Computed values

Task: estimate the DFT (PBEsol) result for cuprite-type Ag2O (at 3 GPa) (remark: doubtful: the gap is so narrow that the bands may be crossed or inverted).
Answer: theoretical minimum vertical band gap 0.058 eV
In experiments on Ag2O (Pn-3m) at ambient pressure, the band gap is 1.4 eV (direct, approximate).

Task: estimate the HSE06@PBE result for CdZnS2 (No. 160) (-2% equibiaxial strain in (0001)).
Answer: theoretical minimum vertical band gap 2.215 eV

Q: What does DFT (PBE) give for Y2O3 (No. 167)?
A: The theoretical minimum vertical band gap is 4.634 eV.
As measured, Y2O3 (Ia-3) has a band gap of 5.6 eV (approximate).

Q: What does rSCAN give for Cd4SnSiO8 (No. 216)?
A: The theoretical minimum vertical band gap is 1.227 eV.

Task: estimate the HSE06@PBE result for cubic perovskite CsHgF3.
Answer: theoretical minimum vertical band gap 5.045 eV

Q: What does HSE06 hybrid DFT give for a sheet of MoTe2 (2L, θ = 180°, Te-over-hollow registry)?
A: The theoretical minimum vertical band gap is 1.589 eV.

Q: What does GW (G₀W₀@PBEsol) give for 3C-SiC?
A: The theoretical minimum vertical band gap is 5.604 eV.
Experiment gives SiC (F-43m) a smallest direct gap of 6.0 eV (cubic, 300 K).

Task: estimate the HSE06 hybrid DFT result for BeTe (No. 216) (+1% strain applied along the [111] axis).
Answer: theoretical minimum vertical band gap 4.334 eV
In experiments on unstrained BeTe (F-43m), the smallest direct gap is 4.1 eV (298 K).

Q: What does mBJ give for Si2GeSn (No. 115) (-1% equibiaxial strain in (001))?
A: The theoretical minimum vertical band gap is 0.899 eV.

Q: What does GW (G₀W₀@PBE) give for zinc blende ZnS (No. 216) (-0.8% equibiaxial strain in (001))?
A: The theoretical minimum vertical band gap is 3.394 eV.
Measurements on unstrained ZnS (sphalerite, F-43m) find a band gap of 3.6 eV (at Γ).

Task: estimate the GW (G₀W₀@PBE) result for cubic K3Sb.
Answer: theoretical minimum vertical band gap 1.436 eV
In the lab, it shows a band gap of 1.4 eV (cubic, p-type photocathode).

Task: estimate the HSE06@PBE result for galena (PbS) (No. 225).
Answer: theoretical minimum vertical band gap 0.622 eV
As measured, it has a smallest direct gap of 0.41 eV (rocksalt, 300 K, direct).

Q: What does GW (G₀W₀@PBE) give for InGaP2 (No. 156) (+2% strain along [0001], no Poisson relaxation)?
A: The theoretical minimum vertical band gap is 1.166 eV.
In experiments on unstrained InGaP2 (alloy, F-43m), the band gap is 1.9 eV (295 K).

Task: estimate the DFT-LDA result for ScAl3N4 (No. 156).
Answer: theoretical minimum vertical band gap 2.979 eV

Task: estimate the PBE0@PBE result for YSeH (No. 187) (+2.4% strain applied along the [11-20] axis).
Answer: theoretical minimum vertical band gap 3.273 eV

Task: estimate the PBE+D3 result for a sheet of CdBr2 (parallel-stacked bilayer, Br on top of Cd).
Answer: theoretical minimum vertical band gap 3.017 eV

Q: What does GW (G₀W₀@PBE) give for zinc blende BP (No. 216) (-0.75% equibiaxial strain in (110))?
A: The theoretical minimum vertical band gap is 4.246 eV.
Experiment gives BP (F-43m) a smallest direct gap of 4.25 eV (film, photo- and electroreflectance).

Q: What does HSE06@PBE give for scheelite-type NaO4I (at 6 GPa)?
A: The theoretical minimum vertical band gap is 3.861 eV.

Task: estimate the DFT-LDA result for layered perovskite Sr2TiO4 (-0.5% strain applied along the [001] axis).
Answer: theoretical minimum vertical band gap 2.094 eV

Q: What does r2SCAN meta-GGA give for 2H-CuGaO2 (No. 194)?
A: The theoretical minimum vertical band gap is 2.147 eV.
In experiments on CuGaO2 (Pna21), the optical gap is 1.47 eV (at an unstated temperature, by diffuse reflectance, on a powder).

Task: estimate the GW (G₀W₀@PBE) result for Al2AsSb (No. 115).
Answer: theoretical minimum vertical band gap 1.325 eV

Task: estimate the GW (G₀W₀@PBEsol) result for GaAs (-1% strain applied along the [110] axis).
Answer: theoretical minimum vertical band gap 1.293 eV
Experimentally, unstrained GaAs (sphalerite, F-43m) has a band gap of 1.43 eV (at Γ).

Q: What does DFT (PBEsol) give for hexagonal Li3P (+2% equibiaxial strain in (0001))?
A: The theoretical minimum vertical band gap is 2.047 eV.

Task: estimate the HSE06@PBE result for LiNO3 (R-3c) (+1.6% biaxial strain in the (0001) plane).
Answer: theoretical minimum vertical band gap 5.596 eV